DFT results

As measured, Sr10Al2ClF25 (Fd-3m) has a volume of 14.57 Å³/atom (diffraction). Calculations on Sr10Al2ClF25 [Fd-3m] with r2SCAN yield a volume per atom of 14.5 Å^3/atom.

Experimentally, TaNiB2 (Pnma) has a volume of 9.58 Å³/atom (diffraction). Calculations on TaNiB2 [Pnma] with r2SCAN yield a volume per atom of 9.5 Å^3/atom.